Q: What does r2SCAN give for boron at an interstitial site in amorphous aluminum-magnesium-oxygen (28.6 at.% Al, 14.3 at.% Mg and 57.1 at.% O) (average over sites) (remark: the same calculation in HSE06 failed its lab check; a learned potential made the glass)?
A: The E(3+/2+) - E_VBM is 3.51 eV, the E(2+/+) - E_VBM is 2.53 eV and the E(3+/+) - E_VBM is 3.02 eV.

Task: estimate the r2SCAN result for VBa2S3F2 [Pnma, No. 62].
Answer: magnitude of C_Q(V) 2.53 MHz, frequency of the uppermost V NQR line 0.527 MHz, EFG V_zz (F) -0.33 ×10²¹ V/m² and EFG asymmetry (F) 0.86

Q: What does PET-MAD-S 1.6 (machine-learned potential) give for ordered RuGe0.2Si0.8 [P4/mmm, No. 123]?
A: The softest optical mode frequency at q = 0 (negative if unstable) is 67.77 cm-1.

Task: estimate the r2SCAN result for TmTcF7 [P21].
Answer: maximum sphere-projected spin moment m_s without 4f moments 1.72 Bohr magnetons and energy of the most stable non-altermagnetic spin configuration with respect to the most stable altermagnetic one -0.3 meV per magnetic atom

Q: What does r²SCAN+rVV10 give for YTmRb2Te4 [P2/m, No. 10]?
A: The volume per atom is 36.3 Å^3/atom.

Q: What does r2SCAN give for ordered Mg0.8Zn0.2S0.2Te0.2Se0.6 [P1, No. 1]?
A: The ΔH_f is -1.27 eV/atom.

Q: What does r²SCAN+U shifted to the HSE06 gap give for La2NiOsO6 [R-3]?
A: The refractive index at 589 nm (E ⊥ c) is 2.19 and the index of refraction along c at a wavelength of 589 nm is 2.21.

Q: What does HSE06 give for Tc2La2O9 [P-1, No. 2]?
A: The max abs(m) in Tc atomic spheres is 0.60 Bohr magnetons.

Q: What does MACE-MPA-0 (machine-learned potential) give for L10 IrV ([110]–[001] shear strain: +3.6%)?
A: The strain energy per atom is 6.242 meV atom⁻¹ and the τ is 4.028 GPa.

Q: What does r²SCAN+rVV10 give for Tl2AgCuSe4 [I-4]?
A: The density of states at the Fermi level with spin-orbit coupling is 0.00 per eV per atom.

Q: What does r2SCAN give for Rh5TiY4 [P4/mmm, No. 123]?
A: The imaginary dielectric function ε_2 (interband only) at 0.5 eV is 106, the imaginary dielectric function ε_2 (interband only) at 0.75 eV is 61, the imaginary dielectric function ε_2 (interband only) at 1 eV is 33, the imaginary dielectric function ε_2 (interband only) at 1.25 eV is 21, the imaginary dielectric function ε_2 (interband only) at 1.5 eV is 16 and the imaginary dielectric function ε_2 (interband only) at 2 eV is 10.

Task: estimate the r2SCAN result for BeMo [Cmcm, No. 63].
Answer: spin polarization of the current (negative for minority spin) 0.00 %, smallest principal value of the plasma frequency tensor 2.57 eV, largest principal value of the plasma frequency tensor 3.51 eV, ρ × λ 28.9 10⁻¹⁶ Ω m², minimum ρλ over the transport axes 23.5 10⁻¹⁶ Ω m² and ρλ along the worst axis 34.3 10⁻¹⁶ Ω m²

Task: estimate the r²SCAN+rVV10 result for Au(111) on Ta-ended Ta2B(001) (CuAl2 structure).
Answer: work of interfacial separation per unit area 4.09 J/m2, work of adhesion W_ad (at most 2γ_metal) 2.45 J/m2, contact angle (CA) 0 deg and interlayer distance at the interface 2.28 angstrom

Task: estimate the r2SCAN result for Ga2AuCuY [P4/nmm, No. 129].
Answer: (ρλ)_max (worst transport axis) 13.7 ×10⁻¹⁶ Ω m²

Task: estimate the evGW@r²SCAN result for N [P42/mnm].
Answer: calculated E_g 14.67 eV
In experiments on N2 (Pa-3), the optical gap is 8.5 eV (film, 6 K, VUV absorption).

Q: What does HSE06 give for CNGS (CNGS)?
A: The calculated min. direct gap is 5.41 eV.

Task: estimate the r²SCAN+rVV10 result for YLaTe2 [R3m, No. 160].
Answer: volume per atom 31.5 Å^3/atom

Q: What does LDA give for Ir6MoMn [P-6m2, No. 187] (magnetic moments in a 120° spiral)?
A: The calculated E_g is 0.00 eV.

Task: estimate the r2SCAN result for Al2Ti4CN [P-3m1, No. 164].
Answer: volume per atom 13.4 Å^3/atom

Task: estimate the r²SCAN+rVV10 and r²SCAN result for Ba(OH)I·4H2O [P-1, No. 2].
Answer: Frohlich constant for electrons 3.71, polaronic binding energy of a conduction electron 133 meV, polaron effective mass m*_p (electron) 1.0 m_e, dimensionless Fröhlich hole–phonon coupling constant 10.7 and mean polar LO phonon energy 34 meV

Task: estimate the HSE06+SOC result for free carriers (electrons) in CdAg2SiTe3Se [Cm, No. 8].
Answer: absolute Seebeck coefficient S(T = 300 K) at doping level N = 1e+18 cm⁻³ -230 μV/K, absolute Seebeck coefficient S(T = 300 K) at doping level N = 1e+19 cm⁻³ -82 μV/K and absolute Seebeck coefficient S(T = 300 K) at doping level N = 1e+20 cm⁻³ -44 μV/K

Q: What does r2SCAN give for La2SiP4 [P21/m] (remark: metallic, and in good metals electrons carry most of the heat)?
A: The bulk-to-shear modulus ratio is 1.84, the longitudinal sound velocity v_L is 4.88 km s⁻¹, the transverse elastic wave velocity v_t is 2.74 km s⁻¹, the average speed of sound is 3.05 km s⁻¹, the characteristic Debye temperature Θ is 319 K and the κ_L,min is 0.71 W/(m K).

Task: estimate the r²SCAN+rVV10 result for CdLiNaBr4 [Imma, No. 74].
Answer: Li–Br nearest-neighbor distance 2.50 angstrom, Cd–Br nearest-neighbor distance 2.72 angstrom and Na–Br nearest-neighbor distance 2.86 angstrom

Task: estimate the r²SCAN+rVV10 result for Er2LaK3Se6 [C2/m, No. 12].
Answer: occupation n_3p per K atom 6.0, DOS-weighted average of E − E_VBM over occupied K 3p states -13.05 eV, occupation n_5d per La atom 1.8, occupation n_4f per La atom 0.2, DOS-weighted average of E − E_VBM over occupied La 4f states -0.86 eV and occupation n_5d per Er atom 1.8